Simulation summary

crystal, symmetry, functional, result, expt.
orthorhombic CsH₂PO₄, "Fdd2, No. 43", DFT (r2SCAN), r2SCAN electronic dielectric constant 2.30, -
tetragonal Sr₂CaF₆, "I4/mmm, No. 139", DFT (r2SCAN), density ρ 3.98 g/cm³; E_hull (compound itself excluded from the hull) 14 meV/atom; cohesive energy per atom 5.44 eV per atom, -
scheelite-type YTaO₄, -, r²SCANh, "calculated smallest direct band-gap energy Eg,dir 6.16 eV; calculated band gap in the presence of spin-orbit coupling 5.87 eV; density ρ 7.54 g/cm³; E_hull (compound itself excluded from the hull) 17 meV/atom", "YTaO4 (C2/c): optical gap = 5.0 eV (single crystal, absorption edge from Tauc plots of polarized transmittance); YTaO4 (phase not stated): optical gap = 5.0 eV (luminescence excitation spectrum), density = 7.5 g/cm³ (Nb-activated phosphor)"
cubic Ba₃AsBr₃, "Pm3̄m, No. 221", r²SCAN+rVV10, volume 40.6 Å3/atom, -